{"compound": "InAsS4", "space_group": "I-4", "method": "GGA-PBEsol", "elastic stiffness constant C33 [GPa]": 29.87, "elastic stiffness constant C44 [GPa]": 16.27, "Poisson's ratio (Voigt–Reuss–Hill average)": 0.256, "polycrystalline P-wave velocity [km s⁻¹]": 2.999, "polycrystalline shear wave velocity [km s⁻¹]": 1.718, "Debye characteristic temperature from elastic data [K]": 194.1}
{"compound": "Ir2B3", "space_group": "No. 194", "method": "r²SCAN", "elastic stiffness constant C33 [GPa]": 817.7, "elastic stiffness constant C44 [GPa]": 123.9, "Poisson's ratio (Voigt–Reuss–Hill average)": 0.326, "polycrystalline P-wave velocity [km s⁻¹]": 5.837, "polycrystalline shear wave velocity [km s⁻¹]": 2.969, "Debye characteristic temperature from elastic data [K]": 456.5}
{"compound": "matlockite-type SrClF", "space_group": "P4/nmm", "method": "rVV10", "elastic stiffness constant C33 [GPa]": 79.1, "elastic stiffness constant C44 [GPa]": 27.7, "elastic stiffness constant C66 [GPa]": 30.8, "experiment": "C33 76.8 GPa (ultrasonic and Brillouin scattering), C44 28.7 GPa (ultrasonic and Brillouin scattering), C66 31.5 GPa (ultrasonic and Brillouin scattering)"}
{"compound": "Mn3O4", "space_group": "I41/amd", "method": "AM05", "elastic stiffness constant C33 [GPa]": 136, "elastic stiffness constant C44 [GPa]": 41.6, "elastic stiffness constant C66 [GPa]": 26.7}
{"compound": "GeSb", "space_group": "R3m", "method": "rVV10", "elastic stiffness constant C33 [GPa]": 36.74, "elastic stiffness constant C44 [GPa]": 11.99, "Poisson's ratio (Voigt–Reuss–Hill average)": 0.274}
{"compound": "W2InScO8", "space_group": "No. 164", "method": "GGA-PBEsol", "elastic stiffness constant C33 [GPa]": 37.30, "elastic stiffness constant C44 [GPa]": 12.40, "Poisson's ratio (Voigt–Reuss–Hill average)": 0.297, "polycrystalline P-wave velocity [km s⁻¹]": 3.440, "polycrystalline shear wave velocity [km s⁻¹]": 1.847, "Debye characteristic temperature from elastic data [K]": 235.2}
{"compound": "Fe4O5", "space_group": "No. 63", "method": "revPBE", "elastic stiffness constant C33 [GPa]": 207, "elastic stiffness constant C44 [GPa]": 53.7, "elastic stiffness constant C66 [GPa]": 53.6}
{"compound": "zinc-blende CdTe", "method": "optB88-vdW", "elastic stiffness constant C33 [GPa]": 47.2, "elastic stiffness constant C44 [GPa]": 17.6, "elastic stiffness constant C66 [GPa]": 17.6, "experiment": "C44 20.2 GPa (300 K)"}